DFT results

Hf2PSe2 (No. 166) was studied in r²SCAN, where its volume per atom equals 22.6 Å3/atom.
Within r²SCAN, WReCo2P2 (No. 31) is found to have a volume per atom of 11.8 Å3/atom.
Within r²SCAN, Ag2Hg7P8Br6 (No. 12) is found to have a volume per atom of 24.8 Å3/atom. Experimentally, it has a volume of 24.31 Å³/atom (173 K, diffraction).
Within DFT-LDA, CaTe (No. 194) is found to have a volume per atom of 30.4 Å3/atom. As measured, CaTe (Fm-3m) has a volume of 31.93 Å³/atom (diffraction).
Sc2MnRh3 (No. 65) was studied in r²SCAN, where its volume per atom equals 15.6 Å3/atom.
Na2SrCoO4 (I-42m) was studied in r2SCAN+U, where its volume per atom equals 13.7 Å3/atom.
Within r²SCAN, a substitutionally disordered alloy of Zn0.857Pb0.143Se (No. 216) (remark: The cell didn't keep the structure that is given, since its atoms moved up to 1.3 Å from their sites, so its values are those of a distorted form) is found to have a volume per atom of 24.3 Å3/atom.
Pt2B (P4/mmm) was studied in HSE, where its volume per atom equals 12.8 Å3/atom.
Ge5Si3 (No. 160) (+1.2% uniaxial deformation along [11-20]) was studied in PET-OMAD-S (machine-learned potential), where its volume per atom equals 21.7 Å3/atom.
In3AlGaP2As3 (No. 6) (-0.8% uniaxial deformation along [001]) was studied in r²SCAN, where its volume per atom equals 25.0 Å3/atom.
Within r2SCAN+rVV10, Sr2CaAuN (No. 123) is found to have a volume per atom of 25.3 Å3/atom.
SrCa2LaS4 (P2/m) was studied in r²SCAN, where its volume per atom equals 24.7 Å3/atom.
YbFe6Ga6 (No. 71) was studied in r²SCAN, where its volume per atom equals 14.1 Å3/atom.
Within r²SCAN, Ni3Rh8 (No. 12) is found to have a volume per atom of 13.1 Å3/atom.
CsVO2(SO4) (Pbcm) was studied in r²SCAN, where its volume per atom equals 16.4 Å3/atom.
Within r²SCAN, LaYCu2Si2 (P-3m1) is found to have a volume per atom of 20.0 Å3/atom.
Within r²SCAN, ScCoNiSn (F-43m) is found to have a volume per atom of 15.2 Å3/atom.
Within rev-vdW-DF2, GePbMg2O4 (No. 25) is found to have a volume per atom of 16.9 Å3/atom.
Within r²SCAN, MoFePt6 (No. 123) is found to have a volume per atom of 15.0 Å3/atom.
Within r2SCAN+rVV10, coloradoite (HgTe) is found to have a volume per atom of 34.7 Å3/atom. As measured, it has a volume of 33.70 Å³/atom (diffraction).
MoRuCo (P63/mmc) was studied in GGA-PBEsol, where its volume per atom equals 12.8 Å3/atom.
Ni5Cu2Sb (No. 139) was studied in r2SCAN+rVV10, where its volume per atom equals 11.6 Å3/atom.
Within r²SCAN, Fe5Ir6Ga (No. 65) is found to have a volume per atom of 13.5 Å3/atom.
Within r2SCAN+U, Ba2MnTiO6 (No. 166) is found to have a volume per atom of 13.0 Å3/atom.
rock-salt LuN was studied in r²SCAN, where its volume per atom equals 13.3 Å3/atom. Experiment gives LuN (Fm-3m) a volume of 13.53 Å³/atom (diffraction).
Within rVV10, ScBi2SbSe2Te4 (No. 6) is found to have a volume per atom of 32.5 Å3/atom.
Within vdW-DF-cx, NbF4 (No. 139) (-1% uniaxial deformation along [100]) is found to have a volume per atom of 13.4 Å3/atom.
Within r2SCAN+U, quadruple perovskite SmCu3Mn4O12 is found to have a volume per atom of 9.7 Å3/atom.
Within r²SCAN, ScIn7O12 (C2/c) is found to have a volume per atom of 13.0 Å3/atom.
Within PBE0, monazite NdPO4 is found to have a volume per atom of 12.3 Å3/atom. Experimentally, it has a volume of 12.14 Å³/atom (diffraction).
Within r2SCAN+rVV10, C10H6CuN4NiS4 (No. 131) is found to have a volume per atom of 14.2 Å3/atom. In experiments on C10H6CuN4NiS4 (P42/mmc), the volume is 14.45 Å³/atom (298 K, diffraction).
Li2Pd2H3 (P4/mmm) was studied in r²SCAN, where its volume per atom equals 8.9 Å3/atom.